Calculated properties

Mg2GeI6 in P-31m by r2SCAN+rVV10 -> rms displacement along one axis at 298 K (Mg) 0.148 Å, rms displacement along one axis at 298 K (Ge) 0.141 Å, rms displacement along one axis at 298 K (I) 0.135 Å
GaAg3 in Imm2 by r2SCAN -> mean interband ε2 from 800 to 2500 nm 32
cubic BAs in F-43m by AM05 -> elastic constant C33 278 GPa, elastic constant C44 151 GPa, elastic constant C66 151 GPa; vs experimental value: C44 173 GPa (single crystal, 295 K, picosecond interferometry)
ZrP2O7 in Pnnm, C on O's site, site 2c at 0 0.5 0 by DD-RSH-CAM (remark: The perfect crystal gains by a distortion that a defect or a carrier set off in another calculation, so it is probably unstable at 0 K, and these numbers are for the undistorted form) -> transition level above valence band (+2/0) 3.71 eV, transition level below conduction band (+2/0) 5.30 eV, transition level above valence band (0/-1) 6.11 eV, transition level below conduction band (0/-1) 2.91 eV, transition level above valence band (-1/-2) 6.64 eV, transition level below conduction band (-1/-2) 2.38 eV
sulvanite-type Cu3TaS4, Tb-for-Cu substitution, at the chemical potential limit most favorable to the defect by r2SCAN with HSE06 band edges -> formation energy with Fermi level at valence band top (charge +2) 0.70 eV, formation energy with Fermi level at valence band top (charge +1) 1.89 eV, formation energy with Fermi level at valence band top (charge 0) 3.95 eV, formation energy with Fermi level at valence band top (charge -1) 6.66 eV
CaAu2Sn2 in P4/nmm by r2SCAN -> nearest neighbours (Au–Sn) 2.63 Å, nearest neighbours (Ca–Sn) 3.45 Å
trigonal BaMg2Sb2(0001)/apatite Ca5P3O12F(0001) junction by r2SCAN+rVV10 with HSE06 band edges -> valence offset (film less substrate) 4.44 eV, conduction offset (film less substrate) -1.94 eV
CdLiLaAs2 in P3m1 by PBEsol -> electron effective mass 0.44 electron masses
AlZnZr2 in I4/mmm by PET-MAD-S 1.6 (machine-learned potential) -> volume 19 Å³ per atom
Ti2ZrN in Cmmm by r2SCAN -> magnetic moment 0.0 μB per atom
Al4GaRhSc in P4/mmm by r2SCAN -> electrons per atom (filled shells, Sc 3d) 2.2, band centre from the Fermi level (filled shells, Sc 3d) -2.22 eV, electrons per atom (filled shells, Rh 4d) 8.5, band centre from the Fermi level (filled shells, Rh 4d) -3.74 eV, electrons per atom (filled shells, Ga 4s) 1.0, band centre from the Fermi level (filled shells, Ga 4s) -6.92 eV
AlGaZnNb in I-4m2 by r2SCAN -> shear modulus 83 GPa, Young's modulus 206 GPa
VAgRb2S4 in Fddd by r2SCAN+rVV10 -> formation energy -1.1 eV per atom
C14H14Mn2N2O16P2 in P-1 by r2SCAN+rVV10 -> elastic constant (C44) 11.1 GPa, elastic constant (C55) 26.4 GPa, elastic constant (C66) 26.9 GPa, elastic constant (C14) -12.1 GPa, elastic constant (C15) -18.4 GPa, elastic constant (C16) 21.2 GPa
SnCdCuAgSe4 in I-4 by r2SCAN+rVV10 -> states at the Fermi level 0.003 per eV per atom
Y2Co15Al2 in R-3m by r2SCAN -> magnetic moment 1.2 μB per atom
V4MnRu in P4/mmm by r2SCAN -> bulk modulus 150 GPa
USr2K3O6 in C2/m by r2SCAN+U -> magnetisation 0.055 T
non-crystalline La40O60, point defect Cu_{i}, average over sites by HSE06 (remark: this method missed its lab check; a learned potential made the glass) -> vertical level above valence band (charge +2 to +1) 3.38 eV, vertical level below conduction band (charge +2 to +1) 1.37 eV, vertical level above valence band (charge 0 to +1) 2.33 eV, vertical level below conduction band (charge 0 to +1) 2.38 eV
Pd2Ni6LaCaB2 in P6/mmm by r2SCAN -> interband ε2 (0.5 eV) 95, interband ε2 (0.75 eV) 53, interband ε2 (1 eV) 36, interband ε2 (1.25 eV) 24, interband ε2 (1.5 eV) 18, interband ε2 (2 eV) 21
Zn4Cu8Y in I4/mmm by r2SCAN -> mean Bader basin volume (Y) 14.9 Å³, mean Bader basin volume (Cu) 13.7 Å³, mean Bader basin volume (Zn) 12.8 Å³
HfY2Na2S6 in C2/m by r2SCAN shifted to the HSE06 gap -> refractive index at 589 nm (perpendicular to the ab plane) 2.27, refractive index at 589 nm (along a) 2.47, refractive index at 589 nm (along b) 2.49
LiTl2VO4 in Cmc21 by HSE06 -> calculated least direct gap 4.41 eV, calculated band gap with spin-orbit coupling 4.05 eV, calculated least direct gap with spin-orbit coupling 4.19 eV
Au6BaSb2 in P4/mmm by r2SCAN -> reflectance (450 nm) 56 %, reflectance (550 nm) 53 %, reflectance (633 nm) 52 %, reflectance (650 nm) 51 %